Simulation summary

crystal; space group; case; method; atomic volume [A^3/atom]; lab value
InGa5PSb5; P3m1; -; r²SCAN; 28.4; -
Au4Be3; I-43d; -; r²SCAN; 14.1; -
Ti5Mn4Pd; P4/mmm; -; r²SCAN; 13.9; -
fluorite-type purple plague; -; biaxially strained by -0.5% in the (111) plane; GGA-PBEsol; 18.0; unstrained AuAl2 (Fm-3m): volume 18.00 Å³/atom (diffraction)